Simulation summary

Calculations on LaLu2BiO6 (Pmn21) with DFT-PBE yield a net magnetic moment of 0.00 μB/atom. Calculations on the NbN/AlN/GaN heterostructure under −0.5% strain with an 11-monolayer barrier and In in channel monolayer 4 with PBE (remark: planes in order from the GaN) yield a sheet density of 29.3 10¹²/cm², a mean barrier height of 1.62 eV, a least buckling of a nitride plane of 0.58 Å, a depth of the electron gas of 7.86 Å and a subband splitting of 1.04 eV. With r2SCAN+rVV10, we obtain for the (010) surface of BaBeS2 (P21/c) a surface energy of 0.47 J/m2. Calculations on monoclinic cesium metaniobate (#14) with DFT-r2SCAN yield a density of 4.79 g/cm³, an energy above competing phases of -37 meV/atom and a cohesive energy of 5.86 eV/atom. With DFT-PBEsol, we obtain for beta-lanthanum metal ((001) in-plane biaxial strain of +2%) (remark: doubtful) a phonon-limited resistivity at 300 K of 95.1 μΩ cm. Experiment gives unstrained La (fcc, Fm-3m) a resistivity of 65 μΩ cm (273.15 K, ideal resistivity, impurity part subtracted). With DFT-HSE06, we obtain for 3R-silver iron oxide a theoretical least direct gap of 2.42 eV. Measurements on it find an optical gap of 1.82 eV (3-layer polytype, powder, diffuse reflectance). Calculations on orthorhombic KCu₂VSe₄ (#28) with r2SCAN+rVV10 yield a density of 4.29 g/cm³, an energy above competing phases of 20 meV/atom and a cohesive energy of 3.90 eV/atom. With DFT-r2SCAN, we obtain for half-Heusler yttrium platinum antimonide a density of 9.44 g/cm³, an energy above competing phases of -182 meV/atom and a cohesive energy of 5.47 eV/atom. With r2SCAN+rVV10, we obtain for Li2CaCeF8 (I-4) a net magnetic moment of 0.00 μB/atom. Calculations on In3GaP4 (P-4m2) with PET-OMAD-S (machine-learned potential) yield a bulk modulus of 69 GPa. Calculations on tetragonal TaNbP₂ (#123) with DFT-PBEsol yield a bulk modulus of 192 GPa. With r2SCAN+rVV10, we obtain for PbEu3Se4 (Pmmm) a density of 7.11 g/cm³, an energy above competing phases of 12 meV/atom, a cohesive energy of 4.56 eV/atom and a states at Fermi level of 0.12 per eV per atom.